With PBEsol, we obtain for TiMo₂CrN₄ (P3m1, #156) a power reflection coefficient at 589 nm of 64.37 %, a RI at 589 nm of 2.552, an Im(ñ) at 589 nm of 4.004, a RI at 193 nm of 2.261 and an Im(ñ) at 193 nm of 1.869.

With r²SCAN+rVV10, we obtain for rhombohedral NiS(11-20) grown on tetragonal SnO(001) a shortest nearest-neighbor distance across the interface of 2.45 Å and an interface dipole potential of 1.62 eV.

With PBEsol, we obtain for Al₂B₄As₃Sb₃ (P3m1, #156) an average volume per atom of 18.7 Å3/atom.

Calculations on C₃₂H₂₆O₂ (P-1, #2) with r²SCAN+rVV10 yield an average C Bader charge of 0.03 e, an average H Bader charge of 0.05 e and an average O Bader charge of -1.16 e.

Calculations on MnPtNi₄ (Cmmm, #65) with PBEsol+DMFT yield a largest local d moment surviving at long times in the paramagnet of 3.691 Bohr magnetons and a largest equal-time local magnetic moment of any d shell of 3.830 Bohr magnetons.

With r²SCAN+rVV10 with HSE06 band edges, we obtain for the hydrogen interstitial (Hᵢ) in layered monoclinic GeS₂ (growth conditions most conducive to defect formation) a formation energy with the Fermi level at midgap of 1.35 eV.

With r2SCAN, we obtain for Ra₂PtH₄ (I4/mmm, #139) an in-plane (ab) electron effective mass of 0.43 m_0 and an electron effective mass along the c axis of 1.3 m_0.

Calculations on Y₆SiP₂S₃ (C2/m, #12) with r2SCAN yield a bare plasma frequency ω_pl of 4.26 eV, an RMS Fermi velocity of 7.91 ×10⁵ m/s, a figure of merit ρ_0λ of 22.0 ×10⁻¹⁶ Ω m², a minimum plasma frequency of 4.09 eV, a maximum plasma frequency of 4.36 eV and a ρλ product along the best axis of 20.6 ×10⁻¹⁶ Ω m².

With r²SCAN+U+rVV10, we obtain for the (100) surface of RbCrI3 (C2/c) (ending in I over Rb) a specific surface energy of 0.16 J m⁻².

With rev-vdW-DF2, we obtain for Pt₂AuCu (P4mm, #99) an average volume per atom of 15.1 Å3/atom.

Calculations on Ba₂ZnSi₂ (C2/m, #12) with r2SCAN (remark: metallic, and in good metals electrons carry most of the heat) yield a bulk/shear modulus ratio of 1.46, a longitudinal wave speed c_L of 3.87 km/s, a transverse speed of sound of 2.32 km/s, a Debye sound velocity v_D of 2.57 km/s, a Debye temperature of 250 K and a κ_min of 0.51 W/mK.

With r²SCAN+rVV10 with HSE06 band edges, we obtain for nitrogen substituting for tellurium (NTe) in MgCd₇Te₈ (F-43m, #216) (Wyckoff 16e, x = 0.12, y = 0.12, z = 0.12) a charge-state transition level (0/-1) referenced to the VBM of 0.09 eV and a charge-state transition level (0/-1) under the CBM of 1.67 eV.

Calculations on Sr₅Ta₄O₁₅ (P-3c1, #165) with HSE06 yield a calculated minimum direct band gap of 5.03 eV, a density of 7.27 g/cm³ and an energy relative to competing phases of -1 meV per atom. Measurements on Sr5Ta4O15 (P-3m1) find a band gap of 4.75 eV (powder).

Calculations on HgCN₂ (P2₁/c, #14) with LAK yield a calculated smallest direct gap of 2.324 eV.

Calculations on wurtzite MgSe (P63mc) (-0.75% uniaxial strain along [11-20]) with HSE06 yield a calculated smallest direct gap of 3.666 eV, a directional harmonic mean hole mass ⟨1/m_h*⟩⁻¹ of 0.582 m_0, a strain energy E_s of 0.214 meV per atom and a uniaxial stress (+ tensile, − compressive) of -0.366 GPa. As measured, unstrained MgSe (zincblende, F-43m) has a band gap of 4.0 eV.

Calculations on Ba₂Zn₃Al₄Sn (P-4m2, #115) with r2SCAN yield a ħω_p (intraband, unscreened) of 4.13 eV, a minimum Drude plasma frequency over polarization directions of 2.82 eV, a position of the lowest plasmon resonance of 11.50 eV, a percentage of solar radiation absorbed by an opaque slab of 41 %, a visible light transmittance of a 10 nm film of 19 % and a hyperbolic window width of 0.00 eV.